DFT results

Q: What does r2SCAN meta-GGA give for monoclinic Y6Pt2N (space group #14)?
A: The formation energy is -1.08 eV per atom.

Q: What does r2SCAN meta-GGA give for Zr10NiSnSb4 (space group I422)?
A: The bulk modulus is 119 GPa.

Q: What does r2SCAN meta-GGA give for zeolite Li-ABW (LiAlSiO4·H2O)?
A: The mean phonon frequency (Li) is 432 cm-1, the mean phonon frequency (Al) is 487 cm-1, the mean phonon frequency (H) is 1672 cm-1, the mean phonon frequency (Si) is 599 cm-1 and the mean phonon frequency (O) is 487 cm-1.

Q: What does r2SCAN meta-GGA give for tetragonal Ca3MgZn4 (space group #123)?
A: The nearest neighbours (Zn–Zn) is 2.84 Å, the nearest neighbours (Mg–Zn) is 2.89 Å and the nearest neighbours (Ca–Zn) is 3.13 Å.

Q: What does r2SCAN meta-GGA give for orthorhombic MgRh6Ga5 (space group #71)?
A: The colour CIELAB (L*) is 74, the colour CIELAB (a*) is -1, the colour CIELAB (b*) is -1 and the colour CIELAB (C*) is 1.

Task: estimate the r2SCAN meta-GGA result for tetragonal SrPd4Te2 (space group #136).
Answer: permittivity at 633 nm (ε1) 1.9 and permittivity at 633 nm (ε2) 17

Q: What does HSE06 hybrid DFT give for monoclinic IrI2Br (space group #12)?
A: The theoretical band gap is 2.22 eV.

Q: What does HSE06 + spin-orbit coupling give for n-type conduction in tetragonal Ga2GeTe (space group #122)?
A: The Seebeck coefficient at 600 K (doping 1e+18 per cm³) is -469 μV/K, the Seebeck coefficient at 600 K (doping 1e+19 per cm³) is -302 μV/K, the Seebeck coefficient at 600 K (doping 1e+20 per cm³) is -161 μV/K and the Seebeck coefficient at 600 K (doping 1e+21 per cm³) is -73 μV/K.

Task: estimate the r2SCAN meta-GGA result for the (100) face of tetragonal Sc2ZrIn (space group #139) (8.8 Å thin film).
Answer: surface energy 1.45 J/m²

Q: What does r2SCAN+rVV10, against HSE06's band edges give for H_i in hexagonal SiI2 (space group #176)?
A: The defect's donor level, below the conduction-band bottom is 1.26 eV, the defect's acceptor level, above the valence-band top is 1.21 eV and the defect's deepest level, from the nearer band edge is 0.65 eV.

Q: What does r2SCAN meta-GGA give for cubic Nb15In (space group #221)?
A: The nearest neighbours (Nb–Nb) is 2.80 Å and the nearest neighbours (Nb–In) is 2.95 Å.

Task: estimate the r2SCAN meta-GGA result for orthorhombic Ag2HfS3 (space group #64).
Answer: highest phonon frequency 346 cm-1, mean phonon frequency 161 cm-1, Debye temperature of the mean phonon frequency 309 K, widest phonon gap 26 cm-1, zero point energy 30.0 meV/atom and isochoric specific heat at 298 K 0.285 J/(g K)

Task: estimate the r2SCAN+U result for tetragonal Zn4MoO5 (space group #131).
Answer: bulk modulus 146 GPa

Q: What does r2SCAN meta-GGA give for orthorhombic Zn3BeS4 (space group #31) (temperature: 300)?
A: The lattice thermal conductivity along c at 300 K by the Boltzmann equation in r2SCAN is 17.39 W/(m K) and the rise in the lattice thermal conductivity in r2SCAN at 300 K with one isotope of each element is 5.3 %.

Task: estimate the r2SCAN meta-GGA result for Nb2Pd3Se8 (space group Pbam) (at 600 K).
Answer: lattice thermal conductivity within one 100 nm grain (a) 0.79 W/(m K), lattice thermal conductivity within one 100 nm grain (b) 0.65 W/(m K) and lattice thermal conductivity within one 100 nm grain (c) 6.7 W/(m K)

Q: What does r2SCAN shifted to the HSE06 gap + spin-orbit coupling give for orthorhombic TlCaBrCl2 (space group #63)?
A: The onset of direct absorption at 1 per μm is 4.49 eV, the theoretical onset above band gap is 0.12 eV, the onset of direct absorption at 10 per μm is 4.86 eV, the direct absorption at 589 nm is 0.00 per μm and the efficiency of an ideal solar cell 0.5 μm thick by direct absorption is 0.0 %.

Task: estimate the r2SCAN meta-GGA result for monoclinic Ca8Pd2Bi (space group #12).
Answer: formation energy -0.47 eV per atom

Task: estimate the HSE06 hybrid DFT result for V_In in CuAu-I ordered InGaAs2 (space group #115) (alloy in an ordered configuration) (remark: v_In can rearrange into a lower defect; shallow levels aren't counted).
Answer: highest stable charge 0 e and lowest stable charge -2 e

Q: What does r2SCAN+rVV10 give for a-SiO2-Al2O3-Y2O3 (21.6 mol% Al2O3 and 13.5 mol% Y2O3, balance SiO2) (remark: a learned potential made the glass)?
A: The electronic dielectric constant is 2.68 and the static dielectric constant is 7.94.

Q: What does r2SCAN meta-GGA give for post-perovskite NaIrO3?
A: The density is 7.84 g/cm³, the energy above competing phases is -7 meV/atom, the cohesive energy is 4.53 eV/atom and the states at Fermi level is 0.47 per eV per atom.

Task: estimate the HSE06 hybrid DFT result for S_Sb in kermesite (Sb2OS2) (on the 2i (0.01, 0.16, 0.13) site).
Answer: transition level above valence band (+1/-1) 1.68 eV and transition level below conduction band (+1/-1) 0.28 eV

Q: What does HSE06 hybrid DFT give for the Al_Zr-La_Hf complex in HfZrO4 (space group #7) (alloy in an ordered configuration) (remark: the host may rearrange around Al_Zr–La_Hf(+2); the host may rearrange around Al_Zr(+1); the host may rearrange around La_Hf(+1))?
A: The binding energy (positive if they attract) (Al_Zr(+1) + La_Hf(+1) → Al_Zr–La_Hf(+2)) is 1.34 eV.

Task: estimate the r2SCAN meta-GGA result for tetragonal La2MgAu4Zn3 (space group #115).
Answer: plasma frequency 4.71 eV, rms Fermi velocity 5.23 ×10⁵ m/s, resistivity times mean free path 12.3 ×10⁻¹⁶ Ω m², lowest plasma frequency 3.79 eV, highest plasma frequency 5.11 eV and resistivity times mean free path along best axis 10.3 ×10⁻¹⁶ Ω m²

Q: What does r2SCAN meta-GGA give for tetragonal LaNiPtGa2 (space group #129)?
A: The density is 9.54 g/cm³.

Q: What does rVV10 give for orthorhombic S (space group #67) (P = 1 GPa)?
A: The volume is 23.2 Å³ per atom.
When S (Fddd) at ambient pressure is measured, the volume is 25.52 Å³/atom (diffraction).

Q: What does HSE06 hybrid DFT give for the (100) face of monoclinic RbH2PO3 (space group #14) (terminated by H over P, O, RbO and O, from the bulk band edges)?
A: The surface electron affinity is -0.29 eV.

Q: What does r2SCAN + spin-orbit coupling give for p-type transport in Cs2AgSbCl6 double perovskite?
A: The highest power factor over relaxation time (300 K) is 15 ×10¹⁰ W/(m K² s), the highest power factor over relaxation time (600 K) is 36 ×10¹⁰ W/(m K² s) and the highest power factor over relaxation time (900 K) is 52 ×10¹⁰ W/(m K² s).

Q: What does DFT-LDA give for trigonal W2CrTe4Se2 (space group #156) (ISPIN = 1) (remark: doubtful: it includes the strain energy of another functional's geometry)?
A: The energy relative to the ferromagnetic start is -384.6 meV per Cr atom.

Q: What does r2SCAN meta-GGA give for tetragonal LaScGa6 (space group #123)?
A: The quadrupole coupling size (Sc) is 9.05 MHz and the highest NQR line (Sc) is 1.94 MHz.

Q: What does r2SCAN meta-GGA give for orthorhombic Sc2ZrNiAg2Al3 (space group #38)?
A: The field gradient Vzz (Sc) is -1.31 ×10²¹ V/m², the field gradient's asymmetry (Sc) is 0.19, the quadrupole coupling size (Sc) is 6.95 MHz, the highest NQR line (Sc) is 1.48 MHz, the field gradient Vzz (Zr) is -1.29 ×10²¹ V/m² and the field gradient's asymmetry (Zr) is 0.16.

Q: What does r2SCAN with HSE06 band edges give for H_i in monoclinic Mg6Se5S (space group #12)?
A: The unpaired electrons (charge +1) is 0.00, the unpaired electrons (charge 0) is 1 and the unpaired electrons (charge -1) is 0.00.

Task: estimate the r2SCAN meta-GGA result for monoclinic Rb2Cu2ThS4 (space group #12).
Answer: field gradient Vzz (Rb) -3.18 ×10²¹ V/m², field gradient's asymmetry (Rb) 0.20, quadrupole coupling size (Rb) 10.3 MHz, highest NQR line (Rb) 5.17 MHz, field gradient Vzz (Cu) -1.13 ×10²¹ V/m² and field gradient's asymmetry (Cu) 0.78